## ordered UIrSn0.5Ge1.5 (Immm, no. 71)
DFT-PBE results
largest atomic magnetic moment: 2.27 μB
saturation magnetic polarisation Js: 0.00 T
absolute value of the spin polarization at EF: 0.0 %
energy gain of the FM state over the most stable alternative spin configuration: -22 meV per magnetic atom

## TlFe2Se2 (I4/mmm, no. 139)
DFT-r2SCAN results
largest atomic magnetic moment: 3.22 μB
saturation magnetic polarisation Js: 0.75 T
absolute value of the spin polarization at EF: 93 %
energy gain of the FM state over the most stable alternative spin configuration: 7 meV per magnetic atom

## Mn4O5(OH)3 (P1, no. 1)
r²SCAN+U results
largest atomic magnetic moment: 3.32 μB
saturation magnetic polarisation Js: 0.00 T
energy gain of the FM state over the most stable alternative spin configuration: -7.7 meV per magnetic atom

## Li2Co5F12 (P-1, no. 2)
DFT-PBE results
largest atomic magnetic moment: 2.54 μB
saturation magnetic polarisation Js: 0.47 T
energy gain of the FM state over the most stable alternative spin configuration: -12 meV per magnetic atom

## KCo3Ru4O12 (Im-3)
DFT-r2SCAN results
largest atomic magnetic moment: 1.85 μB
saturation magnetic polarisation Js: 0.00 T
absolute value of the spin polarization at EF: 100 %

## Tm4AuN3 (P63/mmc, no. 194)
DFT-r2SCAN results
remark: 4f moments left out
largest atomic magnetic moment: 0.09 μB
saturation magnetic polarisation Js: 0.09 T
absolute value of the spin polarization at EF: 15 %

## Mn4Rh2PdAu (Immm)
DFT-r2SCAN results
largest atomic magnetic moment: 4.03 μB
saturation magnetic polarisation Js: 0.00 T
absolute value of the spin polarization at EF: 0.0 %
energy gain of the FM state over the most stable alternative spin configuration: -83.1 meV per magnetic atom

## TlZrF6 (Fm-3m, no. 225)
DFT-r2SCAN results
largest atomic magnetic moment: 0.25 μB
saturation magnetic polarisation Js: 0.00 T
energy gain of the FM state over the most stable alternative spin configuration: -27.3 meV per magnetic atom

## GdCoGe (Pnma, no. 62)
DFT-r2SCAN results
largest atomic magnetic moment: 7.06 μB
saturation magnetic polarisation Js: 0.00 T
absolute value of the spin polarization at EF: 0.0 %

## BaNpO3 (Pnma, no. 62)
DFT-r2SCAN results
largest atomic magnetic moment: 2.59 μB
saturation magnetic polarisation Js: 0.00 T
energy gain of the FM state over the most stable alternative spin configuration: -6 meV per magnetic atom

## CaRe2O6 (Pmc21, no. 26)
DFT-r2SCAN results
remark: the magnetic order is undecided
largest atomic magnetic moment: 0.17 μB
saturation magnetic polarisation Js: 0.00 T
absolute value of the spin polarization at EF: 0.0 %
energy gain of the FM state over the most stable alternative spin configuration: -1 meV per magnetic atom

## CuBr2 (cupric bromide) (Pbca, no. 61)
r²SCAN+rVV10 results
largest atomic magnetic moment: 0.38 μB
saturation magnetic polarisation Js: 0.00 T
energy gain of the FM state over the most stable alternative spin configuration: -37 meV per magnetic atom
experiment: CuBr2 (C2/m): ordered moment 0.39 μB (for Cu, 1.8 K, neutron powder diffraction)

## LiMnB4 (P6/mmm)
DFT-r2SCAN results
remark: the magnetic order is undecided
largest atomic magnetic moment: 2.67 μB
saturation magnetic polarisation Js: 0.00 T
absolute value of the spin polarization at EF: 0.0 %
energy gain of the FM state over the most stable alternative spin configuration: -1 meV per magnetic atom

## SrLaCd (P4/mbm, no. 127)
DFT-r2SCAN results
largest atomic magnetic moment: 0.23 μB
saturation magnetic polarisation Js: 0.00 T
absolute value of the spin polarization at EF: 0.0 %
energy gain of the FM state over the most stable alternative spin configuration: 0.0 meV per magnetic atom

## CuMn2GaTe4 (I-42m, no. 121)
r²SCAN+rVV10 results
largest atomic magnetic moment: 4.28 μB
saturation magnetic polarisation Js: 0.00 T
energy gain of the FM state over the most stable alternative spin configuration: -85 meV per magnetic atom

## U6Co9B4 (P6/mmm, no. 191)
DFT-r2SCAN results
largest atomic magnetic moment: 1.60 μB
saturation magnetic polarisation Js: 0.21 T
absolute value of the spin polarization at EF: 39 %
energy gain of the FM state over the most stable alternative spin configuration: -30 meV per magnetic atom

## NaCuMnO4 (Imma, no. 74)
r²SCAN+U results
largest atomic magnetic moment: 2.69 μB
saturation magnetic polarisation Js: 0.15 T
energy gain of the FM state over the most stable alternative spin configuration: -84 meV per magnetic atom

## CrNbO4 (chromium orthoniobate) (Pnc2, no. 30)
r²SCAN+rVV10 results
largest atomic magnetic moment: 2.39 μB
saturation magnetic polarisation Js: 0.55 T
energy gain of the FM state over the most stable alternative spin configuration: 2.8 meV per magnetic atom

## MnTcO3 (R3c, no. 161)
r²SCAN+U results
largest atomic magnetic moment: 4.11 μB
saturation magnetic polarisation Js: 0.00 T
energy gain of the FM state over the most stable alternative spin configuration: -166 meV per magnetic atom

## NiCrF6 (Fm-3m)
r²SCAN+U results
largest atomic magnetic moment: 1.75 μB
saturation magnetic polarisation Js: 0.42 T
energy gain of the FM state over the most stable alternative spin configuration: 11 meV per magnetic atom

## BaMn2Sb2 (P-3m1, no. 164)
r²SCAN+rVV10 results
largest atomic magnetic moment: 4.26 μB
saturation magnetic polarisation Js: 0.00 T
energy gain of the FM state over the most stable alternative spin configuration: -203.8 meV per magnetic atom
experiment: BaMn2Sb2 (tetragonal ThCr2Si2-type, I4/mmm): ordered moment 3.83 μB (single crystal, for Mn, 6 K, single-crystal neutron diffraction)

## NaLa4NiO8 (C2/m)
r²SCAN+U results
largest atomic magnetic moment: 0.90 μB
saturation magnetic polarisation Js: 0.00 T
energy gain of the FM state over the most stable alternative spin configuration: -1 meV per magnetic atom

## CaNi4Zn2 (P42/mnm, no. 136)
DFT-r2SCAN results
remark: the magnetic order is undecided
largest atomic magnetic moment: 0.21 μB
saturation magnetic polarisation Js: 0.00 T
absolute value of the spin polarization at EF: 0.0 %
energy gain of the FM state over the most stable alternative spin configuration: -1 meV per magnetic atom

## Pa2Pd3Ge4 (P-1, no. 2)
DFT-r2SCAN results
largest atomic magnetic moment: 0.79 μB
saturation magnetic polarisation Js: 0.00 T
absolute value of the spin polarization at EF: 0.0 %